## FeSiAl (I4mm, #107)
PBEsol+DMFT results
γ: 19.047 mJ/(mol K²)

## TiNi$_6$Ge$_6$ (P6/mmm, #191)
PBEsol+DMFT results
γ: 31.28 mJ/(mol K²)

## RuCoCu2 (P4/mmm), (110) surface, 3.5 Å film
PBEsol+DMFT results
γ: 77.92 mJ/(mol K²)

## PdPtNi$_2$Ge$_2$ (P4mm, #99)
PBEsol+DMFT results
γ: 2.634 mJ/(mol K²)

## TiW3 (P4/mmm)
PBEsol+DMFT results
γ: 6.728 mJ/(mol K²)

## V7Pt (Im-3m)
PBEsol+DMFT results
γ: 18.328 mJ/(mol K²)

## W$_2$TiTe$_6$ (P-6m2, #187)
PBEsol+DMFT results
γ: 5.499 mJ/(mol K²)

## Pd2Rh2Ni (Cm)
PBEsol+DMFT results
γ: 31.220 mJ/(mol K²)

## Ni2Li (P-3m1)
PBEsol+DMFT results
γ: 39.63 mJ/(mol K²)

## γ-MoC (P-6m2)
PBEsol+DMFT results
γ: 1.032 mJ/(mol K²)
experiment: MoC (phase not stated): Sommerfeld coefficient 4.4 mJ/(mol K²) (nearly stoichiometric, composition closest to 1:1)

## PtV$_2$S$_6$ (C2/m, #12)
PBEsol+DMFT results
γ: 5.067 mJ/(mol K²)

## PdV$_2$Te$_6$ (C2/m, #12), ultrathin sheet, 2 layers
PBEsol+DMFT results
γ: 62.766 mJ/(mol K²)

## GdCoPbSi2 (Aem2), at 7.5 GPa
PBEsol+DMFT results
γ: 3.985 mJ/(mol K²)

## ErZrCo$_2$ (Fm-3m, #225), -1.5% biaxial strain in the (110) plane
PBEsol+DMFT results
γ: 14.500 mJ/(mol K²)

## MoIr$_3$ (P6$_3$/mmc, #194)
PBEsol+DMFT results
γ: 7.028 mJ/(mol K²)

## FeS (P-6m2), at 6 GPa
PBEsol+DMFT results
remark: not the ground state
γ: 29.38 mJ/(mol K²)
experiment: FeS (P4/nmm): Sommerfeld coefficient 3.8 mJ/(mol K²) (from 0.4 to 15 K, from the heat capacity, on crystals)

## Sc$_3$Rh$_2$ (P-3m1, #164)
PBEsol+DMFT results
γ: 9.360 mJ/(mol K²)

## ordered Hf$_{0.5}$Zr$_{0.5}$MoS$_2$Se$_2$ (C2/m, #12)
PBEsol+DMFT results
γ: 4.026 mJ/(mol K²)

## CaV$_2$B$_6$ (Immm, #71)
PBEsol+DMFT results
γ: 8.856 mJ/(mol K²)

## ordered TiSi$_{0.75}$Ge$_{0.25}$S (I-42m, #121)
PBEsol+DMFT results
γ: 2.001 mJ/(mol K²)

## NaCl-type RuH(110), 5.6 Å film
PBEsol+DMFT results
γ: 4.440 mJ/(mol K²)

## VFe$_2$Pt$_2$ (C2/m, #12), -1% uniaxial strain along [010]
PBEsol+DMFT results
γ: 51.45 mJ/(mol K²)

## Cu$_2$Fe$_3$Al$_3$ (Immm, #71)
PBEsol+DMFT results
γ: 37.912 mJ/(mol K²)

## BaCoGa$_6$ (P4/mmm, #123)
PBEsol+DMFT results
γ: 11.056 mJ/(mol K²)

## HfAlNbN3 (P-3m1, #164), P-3m1-ordered, unlike-pair fraction 33%
PBEsol+DMFT results
γ: 4.296 mJ/(mol K²)

## Nb$_8$Rh(110) (I4/mmm, #139), 13.7 Å film
PBEsol+DMFT results
γ: 19.782 mJ/(mol K²)

## Be$_5$Ti (P6/mmm, #191), on the lattice of Be5Hf
PBEsol+DMFT results
γ: 6.684 mJ/(mol K²)

## CoPt (Amm2, #38)
PBEsol+DMFT results
γ: 43.98 mJ/(mol K²)

## NdRhSi$_3$ (I4mm, #107)
PBEsol+DMFT results
γ: 3.715 mJ/(mol K²)

## Ni$_2$SnSb (Amm2, #38)
PBEsol+DMFT results
γ: 4.944 mJ/(mol K²)

## Rh$_3$PtGa$_2$ (P-3m1, #164)
PBEsol+DMFT results
γ: 7.998 mJ/(mol K²)

## CoPd4Al5 (P4/mmm), (110) surface, 4.2 Å film
PBEsol+DMFT results
remark: doubtful: the k-mesh, or the interpolation on it, may be too coarse
γ: 13.83 mJ/(mol K²)